* Mg2SnSiN4 (space group No. 5), Bi incorporated on the Sn sublattice, 1/4 substitution: DFT (PBE) unit cell dimension a 10.26 Å, lattice constant b 4.762 Å, c-axis length 9.385 Å, average distance from the dopant site to its 4 nearest neighbors 2.244 Å, relative change in volume per atom 1.801 %
* V17Au3Sn6 (space group P31m): DFT (PBE) unit cell dimension a 7.586 Å, c-axis length 8.315 Å
* L10 PtZn (space group No. 123), at 7.5 gigapascals: DFT (PBEsol) unit cell dimension a 2.811 Å, c-axis length 3.422 Å, volumetric mass density 15.99 g/cc, average distance from each atom to its closest neighbor 2.623 Å, shortest Zn nearest-neighbour distance 2.623 Å, longest center-to-vertex distance in the Zn coordination polyhedron 2.811 Å [experiment: PtZn (P4/mmm) at ambient pressure: a = 2.864, c = 3.51 Å (diffraction)]
* CaIn2 (space group No. 194): DFT (PBEsol) unit cell dimension a 4.858 Å, c-axis length 7.621 Å, volumetric mass density 5.750 g/cc, average distance from each atom to its closest neighbor 2.999 Å [experiment: a = 4.895, c = 7.75 Å (CaIn2 type)]
* Ca2AsI (space group R-3m): DFT (PBEsol) unit cell dimension a 4.334 Å, c-axis length 22.05 Å, volumetric mass density 3.916 g/cc, average distance from each atom to its closest neighbor 3.004 Å, mean nearest-neighbour (NN) distance of arsenic for a coordination number of 6 2.887 Å [experiment: a = 4.397, c = 22.29 Å (diffraction)]
* GeBi2Te4 (space group No. 160): rev-vdW-DF2 unit cell dimension a 4.353 Å, c-axis length 41.58 Å, volumetric mass density 7.310 g/cc, average distance from each atom to its closest neighbor 3.039 Å, average interlayer spacing 13.86 Å [experiment: GeBi2Te4 (trigonal, R-3m): density = 7.512 g/cm³ (X-ray density)]
* Lu (space group No. 194), under uniaxial strain of +1% in the [0001] direction: DFT (PBEsol) unit cell dimension a 3.438 Å, c-axis length 5.402 Å, volumetric mass density 10.51 g/cc, average distance from each atom to its closest neighbor 3.352 Å, shortest Lu nearest-neighbour distance 3.352 Å, longest center-to-vertex distance in the Lu coordination polyhedron 3.438 Å [experiment: unstrained Lu (hcp, P63/mmc): density = 9.84 g/cm³; unstrained Lu (hexagonal, P63/mmc): a = 3.505, c = 5.553 Å]
* TiVO3 (space group No. 161), -0.8% (11-20) biaxial strain: DFT (PBE) unit cell dimension a 5.013 Å, c-axis length 14.29 Å, volumetric mass density 4.662 g/cc, average distance from each atom to its closest neighbor 1.962 Å, shortest O nearest-neighbour distance 1.944 Å, longest center-to-vertex distance in the O coordination polyhedron 2.141 Å
* CrOBr, sheet: DFT (PBEsol) unit cell dimension a 3.254 Å, lattice constant b 3.831 Å, average distance from each atom to its closest neighbor 2.126 Å, vertical distance between the top and bottom atoms 5.316 Å, mean nearest-neighbour (NN) distance of bromine for a coordination number of 2 2.450 Å
* Nb2CN (space group No. 166), -0.75% (0001) biaxial strain: DFT (PBEsol) unit cell dimension a 3.097 Å, c-axis length 61.65 Å, volumetric mass density 8.241 g/cc, average distance from each atom to its closest neighbor 2.189 Å, shortest C nearest-neighbour distance 2.184 Å, longest center-to-vertex distance in the C coordination polyhedron 2.221 Å
* tetragonal GeO2, rutile-type starting structure: DFT (PBEsol) unit cell dimension a 4.430 Å, c-axis length 2.886 Å, volumetric mass density 6.136 g/cc, average distance from each atom to its closest neighbor 1.885 Å, shortest Ge–X distance (X any atom) 1.885 Å [experiment: a = 4.396 Å (298 K, X-ray powder diffraction), density = 6.3 g/cm³ (tetragonal)]
* Cs2MnNiI6 (space group No. 164), under uniaxial strain of -3.6% in the [1-100] direction: DFT (PBE) unit cell dimension a 8.093 Å, c-axis length 6.902 Å, volumetric mass density 4.719 g/cc, average distance from each atom to its closest neighbor 3.044 Å, shortest Mn nearest-neighbour distance 2.863 Å, longest center-to-vertex distance in the Mn coordination polyhedron 2.887 Å
* W2MoO9 (space group No. 65): DFT (PBE) unit cell dimension a 5.416 Å, lattice constant b 16.25 Å, c-axis length 3.829 Å, volumetric mass density 5.989 g/cc, average distance from each atom to its closest neighbor 1.913 Å, shortest W nearest-neighbour distance 1.915 Å
* Co2GaO3F (space group No. 62): PBE+U unit cell dimension a 10.43 Å, lattice constant b 3.254 Å, c-axis length 9.796 Å
* hexagonal NbB2, at 2 gigapascals: DFT (PBEsol) unit cell dimension a 3.090 Å, c-axis length 3.279 Å, volumetric mass density 7.013 g/cc, average distance from each atom to its closest neighbor 1.997 Å, shortest B nearest-neighbour distance 1.784 Å, longest center-to-vertex distance in the B coordination polyhedron 1.784 Å [experiment: NbB2 (hexagonal, P6/mmm) at ambient pressure: a = 3.102, c = 3.285 Å, density = 6.97 g/cm³]
* Ru5Ir (space group No. 155): DFT (PBEsol) unit cell dimension a 4.672 Å, c-axis length 12.79 Å, volumetric mass density 14.37 g/cc, average distance from each atom to its closest neighbor 2.637 Å